Computed values

According to DFT (r2SCAN), monoclinic Ba2Sr2SnGeS8 (space group Pm) has a hole mass (harmonic mean over directions) of 0.669 m_e. At the DFT (r2SCAN) level, tetragonal PdCu4Al2 (space group I4/mmm) shows a unscreened plasma energy of free electrons of 7.47 eV, a least unscreened plasma energy over polarisations of 7.05 eV, a lowest plasmon of 15.80 eV, a plasmonic quality −ε1/ε2 at 633 nm of 1.8, a sunlight absorbed by an opaque piece of 24 % and a daylight through a 10 nm film of 46 %. At the r²SCAN and r²SCAN+rVV10 level, orthorhombic MgHgSe2 (space group Pmn21) shows a largest Pockels coefficient of 9.89 pm/V, a largest n3r of 166 pm/V and a largest n3r over the permittivity along the field of 13.0 pm/V. At the DFT (r2SCAN) level, BiNbO4 (space group Pnna) shows an energy of formation of -2.30 eV per atom. According to r²SCAN+rVV10, monoclinic C7H12AlBCl6N2 (space group P21) has an energy above hull of 128 meV/atom, a cohesive energy of 4.32 eV/atom and a density of 1.64 g/cm³. At the DFT (r2SCAN) level, the (110) face of tetragonal Pb4ZrTi3O12 (space group I4mm) (outermost layer half a plane of O, subsurface Pb, from the bulk band edges) shows a surface ionization energy of 5.46 eV. According to DFT (r2SCAN), hexagonal YZr2B6 (space group P6/mmm) has a shear modulus of 212 GPa, a Young's modulus of 479 GPa, a Poisson ratio of 0.13, a density of 5.72 g/cm³, a hydrostatic bulk modulus of 215 GPa and a universal anisotropy index of 0.11. At the DFT (r2SCAN) level, D0a NbNi3 shows a volume of 12.0 Å³ per atom. In experiments on it, the volume is 12.44 Å³/atom (diffraction). According to DFT (r2SCAN), hexagonal Y3Ir2In3 (space group P-62m) has an electron phonon coupling lambda of 0.65, a three lowest branches share of lambda of 37 %, a superconducting temperature of 1.8 K, a superconducting temperature anisotropic of 2.2 K, a superconducting temperature by McMillan's formula of 2.0 K and a superconducting temperature by Allen and Dynes formula of 2.1 K. According to PET-OMAD-S+D3(BJ) (machine-learned potential), tetragonal SrNaN (space group I4mm) has a volume of 16.1 Å³ per atom. At the r²SCAN, against HSE06's band edges level, interstitial Cl (Cl_i) in monoclinic BeAl2SiN4 (space group Pc) shows a defect's donor level, below the conduction-band bottom of 2.75 eV, a defect's acceptor level, above the valence-band top of 3.67 eV and a defect's deepest level, from the nearer band edge of 2.75 eV. According to hybrid DFT (HSE06), tetragonal BaAg2SiO4 (space group I-42m) has a calculated band gap of 2.07 eV.